Crystal; Space group; System; Theory; Remark; Result
V2Ag6C; R-3m, #166; (0001) surface; r2SCAN; -; surface energy σ 0.89 J/m^2
YCu2ScTe4; P2/m, #10; -; r²SCAN with spin–orbit coupling; The undoped crystal's own electrons and holes change the coefficient by 10 μV/K or more up to 10¹⁸ per cm³ at 300 K, up to 10¹⁹ at 600 K and up to 10²⁰ at 900 K, and the second set's often at heavier doping and lower temperature too. Those values hang on the gap, and on giving electrons and holes the same relaxation time. r2SCAN usually makes a gap too narrow. HSE06 gives these bands a gap of 0.49 eV; "intrinsic thermopower at 300 K with a scattering rate proportional to the density of states 51 μV/K; intrinsic thermopower at 600 K with a scattering rate proportional to the density of states 28 μV/K; intrinsic thermopower at 900 K with a scattering rate proportional to the density of states 41 μV/K"
Ti2Ir2BiAs; Pm, #6; tin at the arsenic position, site 1b, x/a = 0.62, y/b = 0.5, z/c = 0.39; r²SCAN with HSE06 band edges; -; "trap level Et − Ev (-/0) 0.01 eV; trap depth Ec − Et (-/0) 1.23 eV"
ZnPdRh2O6; Cmmm, #65; -; r2SCAN; -; "intraband plasma frequency 1.77 eV; rms band velocity at the Fermi level 1.62 ×10⁵ m/s; product of resistivity and mean free path 28.7 ×10⁻¹⁶ Ω m²; minimum plasma frequency 1.36 eV; largest intraband plasma frequency 2.36 eV; resistivity–mean free path product along the best axis 19.7 ×10⁻¹⁶ Ω m²"
BaMn2V2O8; R-3, #148; -; r²SCAN+U; -; "E_above_hull 12 meV per atom; ρ_calc 4.58 g/cm^3"
Ba4HfO6; R-3c, #167; site: Ba1; an estimate of Ce³⁺'s light (r²SCAN+U ΔSCF and a learned potential's force constants); -; "estimated Ce³⁺ Stokes shift 0.35 eV; estimated spectral width of each of the two luminescence bands of trivalent cerium at 300 K 242 meV"
bowieite (Rh2S3); -; -; r²SCAN shifted to the HSE06 gap; -; "n(0) 4.11; electronic part of the relative permittivity (εel) 16.9; optical constant n at 589 nm 5.56; birefringence Δn at long wavelengths 0.136; optical anisotropy Δn (589 nm) 0.719; E_onset (direct absorption, α = 1/μm) 1.58 eV"
LiCa2C3H; P4/mbm, #127; nitrogen at the carbon position, at (0.36, 0.86, 0), Wyckoff 4g, synthesis conditions most conducive to this defect; r²SCAN with HSE06 band edges; further charges may be stable; "formation energy E_f of the defect with charge +1 for a Fermi level at the top of the valence band -0.57 eV; formation energy E_f of the defect with charge -1 for a Fermi level at the top of the valence band 2.87 eV"
AcBeZrN3; P21/m, #11; -; r2SCAN; -; CBM effective mass 0.53 m_e
Ba6In2NF; Fm-3m, #225; -; r²SCAN+rVV10; -; "barium 5p occupation number per atom 6.0; normalized first moment of the occupied Ba 5p projected density of states about EF -14.05 eV; indium 5s occupation number per atom 1.6; normalized first moment of the occupied In 5s projected density of states about EF -4.71 eV; indium 5p occupation number per atom 3.3; normalized first moment of the occupied In 5p projected density of states about EF -0.61 eV"
SrPd5In7; Imm2; -; r2SCAN; -; "main component Vzz of the EFG tensor at Sr 1.81 ×10²¹ V/m²; (Vxx − Vyy)/Vzz at the Sr site 0.86; unsigned quadrupole coupling constant (QCC) of Sr 13.4 MHz; highest pure quadrupole resonance frequency of strontium 2.09 MHz"
Na2BiOF5; I4mm; -; SevenNet-0 (machine-learned potential); -; E_f -1.97 eV atom⁻¹
Ag2GaBO4; I-4, #82; cobalt at the gallium position; DD-RSH-CAM; -; "trap level Et − Ev (-/0) 2.40 eV; trap depth Ec − Et (-/0) 0.81 eV"
Ti2Pd2Au3; C2/m, #12; -; r2SCAN; -; average interband ε₂ between 800 and 2500 nm 30
C4H4ClN3; P21/c, #14; -; r²SCAN+rVV10; -; "E_above_hull 341 meV per atom; E_coh 4.68 eV atom⁻¹; ρ_calc 1.74 g/cm^3"
tetragonal tungsten disilicide (001)/wurtz-stannite Cu2MgSiSe4(010) junction; -; -; r²SCAN+rVV10; -; "shortest film–substrate distance 2.28 Å; interface dipole Δ 0.325 eV"
Ga2NP; P3m1, #156; -; r2SCAN; -; "ρ_calc 4.920 g/cm^3; mean nearest-neighbor separation 2.081 Å; lattice parameter a 3.524 Å; c-axis length 11.58 Å; mean P-site bond distance (CN = 4) 2.272 Å"
Na2SbF5; P212121, #19; -; r2SCAN; -; "mean net atomic charge of Na from Bader analysis 0.91 e; mean net atomic charge of Sb from Bader analysis 2.21 e; mean net atomic charge of F from Bader analysis -0.80 e"
CuICl; P-1, #2; -; r²SCAN+rVV10 shifted to the HSE06 gap; -; "calculated E_onset − Eg 0.07 eV; E_onset (direct absorption, α = 10/μm) 1.89 eV; η_max of an ideal 0.5 μm thick solar cell (direct transitions only) 25.6 %"
CeUH2Cl4; P-6m2, #187; -; r²SCAN+rVV10; -; "shortest Ce–H bond length 2.28 Å; shortest U–H bond length 2.28 Å; shortest Ce–Cl bond length 2.89 Å; shortest U–Cl bond length 2.89 Å"
Mg2MnSnO6; R3, #146; -; r²SCAN+U; -; "conduction-band effective mass parallel to the ab plane 2.7 m_e; c-axis electron effective mass 1.5 m_e"
P63/mmc Sr(10-10) on I41/a BaWO4(112), fit 3; -; -; r²SCAN+rVV10 with HSE06 band edges; this method failed a lab check: a barrier's change between two metals on one substrate; "n-type SBH 0.428 eV; p-type SBH 5.79 eV"
RaMnP2O7; P-1, #2; -; r²SCAN+U; -; "C11 157 GPa; C12 37.6 GPa; C13 45.6 GPa; C22 59.8 GPa; C23 28.1 GPa; C33 128 GPa"
NpTe2Br2; C2/m; -; r²SCAN+rVV10; -; "mean net atomic charge of Np from Bader analysis 1.86 e; mean net atomic charge of Te from Bader analysis -0.29 e; mean net atomic charge of Br from Bader analysis -0.64 e"